First-principles data

r2SCAN meta-GGA run on CoSn₂ [#225] finished: volume = 19 Å³/atom [observed: CoSn2 (I4/mcm): volume 18.42 Å³/atom (diffraction)]
r2SCAN meta-GGA run on KNbB₂O₆ [#31] finished: field gradient Vzz (K) = 1.31 ×10²¹ V/m², field gradient's asymmetry (K) = 0.05, quadrupole coupling size (K) = 1.91 MHz, highest NQR line (K) = 0.953 MHz, field gradient Vzz (Nb) = -1.69 ×10²¹ V/m², field gradient's asymmetry (Nb) = 0.81
r2SCAN meta-GGA run on ErAl₂Ge₂ [#164], (101̄0) face, top layer half a plane of Er, then AlGe finished: work function = 3.5 eV
HSE06 hybrid DFT run on Zn₂Ge₂AsP₃ [#5], substitutional Al on the Ge site finished: transition level above valence band (0/-1) = 0.02 eV, transition level below conduction band (0/-1) = 1.77 eV
r2SCAN meta-GGA run on HfRhPtAu [#119] finished: mean interband ε2 from 800 to 2500 nm = 25
r2SCAN meta-GGA run on Au₂SbTe [#166] finished: colour CIELAB (L*) = 88, colour CIELAB (a*) = 4, colour CIELAB (b*) = 1, colour CIELAB (C*) = 4
r²SCAN with spin–orbit coupling run on FeSi-type RuGe (remark: The undoped crystal's own electrons and holes change the coefficient by 10 μV/K or more up to 10²⁰ per cm³ at 300 K, up to 10²¹ at 600 K and up to 10²¹ at 900 K, and the second set's often at heavier doping and lower temperature too. Those values, of which some even have their sign reversed, hang on the gap, and on giving electrons and holes the same relaxation time. HSE06 gives these bands a gap of 0.52 eV) finished: undoped Seebeck coefficient (300 K) = -60 μV/K, undoped Seebeck coefficient (600 K) = -33 μV/K, undoped Seebeck coefficient (900 K) = -12 μV/K
HSE06 hybrid DFT run on LiVO₂(TeO₃) [#19], substitutional Mg on the Li site finished: transition level above valence band (+1/0) = 2.42 eV, transition level below conduction band (+1/0) = 1.60 eV
HSE06 hybrid DFT run on AgCuIn₂Se₂Te₂ [#5], substitutional Bi on the Te site, 1/8 substitution (remark: doubtful: a hybrid seldom loses a moment, so this one has probably kept a false state from its start) finished: calculated widest gap near the Fermi level = 0.241 eV, calculated gap between filled and empty levels = 0.000 eV, net spin moment of the cell = 0.000 μB, largest spin moment on one atom = 0.000 μB
r2SCAN meta-GGA run on V₃MnFe₂ [#123] finished: elastic constant (C11) = 238 GPa, elastic constant (C12) = 52.8 GPa, elastic constant (C13) = 53.0 GPa, elastic constant (C33) = 239 GPa, elastic constant (C44) = 99.0 GPa, elastic constant (C66) = 99.4 GPa
r2SCAN meta-GGA run on Ta₆MoW₄Ir [#44] finished: density of states within about 0.4 eV of the Fermi level = 0.486 states/eV per atom
r²SCAN+rVV10 run on Cs₂ZnTiS₄ [#70] finished: quadrupole coupling size (Zn) = 7.82 MHz, highest NQR line (Zn) = 2.34 MHz, field gradient Vzz (Ti) = 0.52 ×10²¹ V/m², field gradient's asymmetry (Ti) = 0.20, quadrupole coupling size (Ti) = 3.13 MHz, highest NQR line (Ti) = 0.667 MHz
HSE06 hybrid DFT run on PrPdP [P63/mmc] finished: undoped carriers of each sign (300 K) = 9.6e+20 per cm³, undoped carriers of each sign (600 K) = 1e+21 per cm³, undoped carriers of each sign (900 K) = 1.1e+21 per cm³
HSE06 hybrid DFT run on amorphous SrTiO3, electrons trapped by the film itself (remark: this method failed its lab check; a learned potential made the glass; often metastable) finished: standard deviation over sites of the transition level above valence band (-1/-2) = 0.16 eV
r2SCAN meta-GGA run on Ta₂RhC [#166] finished: absorption of a small sphere in water (400 to 700 nm) = 13 μm²/μm³, absorption of a small sphere in water (700 to 1350 nm) = 4.6 μm²/μm³
r2SCAN meta-GGA run on Mg₁₅Sn [#187] finished: elongation of the equilibrium shape = 1, flatness of the equilibrium shape = 1.14, mean surface energy of the equilibrium shape = 0.63 J/m², formation energy of a 5 nm particle = 0.096 eV per atom, sphericity of the equilibrium shape = 0.93, share of the equilibrium shape on {0001} = 24.5 %